Simulation summary

Crystal; Symmetry; Case; expt.; Functional; Remark; Result
Ag₂Y₃Ca; Pmc2₁; -; -; DFT-r2SCAN; -; "real permittivity ε′ at 633 nm -3.6; imaginary permittivity ε″ at 633 nm 14"
Ag5Se2S; Imm2; -; -; DFT-r2SCAN; -; "reflectivity at 450 nm 25 %; reflectivity at 550 nm 26 %; reflectivity at 633 nm 23 %; reflectivity at 650 nm 22 %"
MnCs₃F₆; I4/mmm; -; -; r²SCAN+U shifted to the HSE06 gap; -; "static refractive index n(0) 1.51; optical dielectric constant 2.29; n at 589 nm 1.52; optical anisotropy Δn in the long-wavelength limit 0.040; double refraction for 589 nm light 0.044; V-number 65"
WV₂Nb; P4/mmm; -; -; DFT-r2SCAN; -; "first-neighbor distance r(V–W) 2.66 Å; first-neighbor distance r(Nb–V) 2.73 Å"
titanite-type CaGe₂O₅; C2/c; +1% biaxial strain in the (001) plane; -; DFT-r2SCAN; -; "lowest optical phonon frequency at Γ (imaginary shown as negative) 85.16 cm^-1; one-third of the trace of the high-frequency dielectric tensor 3.542; directionally averaged long-wavelength refractive index 1.882"
monazite-type VLaO₄; -; -; linear thermal expansion coefficient 9.74 10⁻⁶/K (303 to 1173 K, high-temperature powder XRD); DFT-r2SCAN; -; "directionally averaged linear thermal expansion coefficient αL at 100 K 4.7 ×10⁻⁶ K⁻¹; directionally averaged linear thermal expansion coefficient αL at 200 K 7.2 ×10⁻⁶ K⁻¹; directionally averaged linear thermal expansion coefficient αL at 300 K 8.2 ×10⁻⁶ K⁻¹; directionally averaged linear thermal expansion coefficient αL at 400 K 8.7 ×10⁻⁶ K⁻¹; directionally averaged linear thermal expansion coefficient αL at 500 K 9.0 ×10⁻⁶ K⁻¹; directionally averaged linear thermal expansion coefficient αL at 700 K 9.3 ×10⁻⁶ K⁻¹"
InAlAs2; R3m; -; -; r²SCAN+rVV10; -; "distance to the convex hull 25 meV per atom; atomization energy per atom 3.59 eV per atom; density ρ 4.79 g/cm3"
CuTiHf; I4mm; -1.5% uniaxial strain along [100]; -; PET-OMat-S (machine-learned potential); -; lowest optical phonon frequency at Γ (imaginary shown as negative) 133.8 cm^-1
Sb₃TeI₇; P3m1; -; -; r²SCAN+rVV10; -; "avg. Bader charge (Sb) 0.95 e; avg. Bader charge (Te) -0.32 e; avg. Bader charge (I) -0.36 e"
Ga₃Pt₄ScY₂; P-4m2; -; -; DFT-r2SCAN; metallic, and in good metals electrons carry most of the heat; "bulk/shear modulus ratio 4.54; compressional wave velocity 4.03 km s⁻¹; transverse elastic wave velocity vt 1.66 km s⁻¹; average sound velocity 1.88 km s⁻¹; Debye temperature 210 K; minimum lattice thermal conductivity 0.58 W/(m K)"
SnCr₃N (001); P-4m2; CrSn termination above Cr; -; DFT-r2SCAN; -; work function 4.19 eV
4H-SiC; -; point defect Coᵢ; -; DD-RSH-CAM; -; "E(+/2+) - E_VBM 0.68 eV; E_CBM - E(+/2+) 2.68 eV"
Sr2NiPdO5; Cmc21; -; -; r²SCAN+U; -; "distance to the convex hull 104 meV per atom; density ρ 5.83 g/cm3"
Ga₂FeTe₄; P-42m; -1.2% uniaxial strain along [001]; -; PET-OMat-S (machine-learned potential); "not the ground state; without LO-TO splitting"; maximum zone-center phonon frequency (no LO-TO splitting) 210 cm^-1
VNa₃OS₃ (010); Cmc2₁; Na₃S₃ termination above VO, from the bulk band edges; -; DFT-HSE06; -; surface electron affinity χ 3.09 eV
Cu₂CaO₃; Pmmn; -; a = 9.949 Å (orthorhombic buckled two-leg ladder, 10 K, Pmmn setting, neutron powder diffraction, on the paper's own axes); DFT-r2SCAN; -; "lattice constant a 4.074 Å; cell parameter along the b axis 10.12 Å; unit-cell edge length c 3.548 Å; density ρ 4.885 g/cm3; mean nearest-neighbor separation 1.926 Å; shortest O–neighbor distance in the first coordination shell 1.855 Å"
SmMnSi; P4/nmm; -; -; DFT-r2SCAN; metallic, and in good metals electrons carry most of the heat; "bulk/shear modulus ratio 1.36; compressional wave velocity 5.02 km s⁻¹; transverse elastic wave velocity vt 3.06 km s⁻¹; average sound velocity 3.38 km s⁻¹; Debye temperature 369 K; minimum lattice thermal conductivity 0.83 W/(m K)"
SnGaZr₄N₂; P-6m2; -; -; rev-vdW-DF2; -; DOS within ~0.2 eV of EF 0.450 states/eV per atom
Sn₂IrRuSr; P4/nmm; -; -; DFT-r2SCAN; -; "elastic constant C11 145 GPa; elastic constant C12 79.6 GPa; elastic constant C13 95.2 GPa; elastic constant C33 142 GPa; elastic constant C44 27.2 GPa; elastic constant C66 36.5 GPa"
Ba₆SiGeO₂; P4/mmm; -; -; DFT-HSE06; -; lowest optical phonon frequency at Γ (imaginary shown as negative) 27.16 cm^-1
SeO2; P41212; -; -; DFT-HSE06; -; calculated minimum vertical gap between the valence and conduction bands 3.88 eV
cubic Sc₂O₃; -; point defect Feᵢ; -; DD-RSH-CAM; further charges may be stable; "E(2+/3+) - E_VBM 2.58 eV; E_CBM - E(2+/3+) 4.70 eV"
SnCo; Pnma; -; -; DFT-r2SCAN; -; "band gap pressure coefficient -19.4 meV/GPa; calculated band gap volume deformation potential 1.79 eV; calculated direct-gap volume deformation potential aV 1.67 eV; logarithmic derivative of the magnetic moment with respect to volume 1.72; inverse volume compressibility 92.4 GPa"
GaZn₃Ba₄; Pmm2; -; -; DFT-r2SCAN; -; "avg. Bader charge (Ba) 1.00 e; avg. Bader charge (Zn) -0.94 e; avg. Bader charge (Ga) -1.15 e"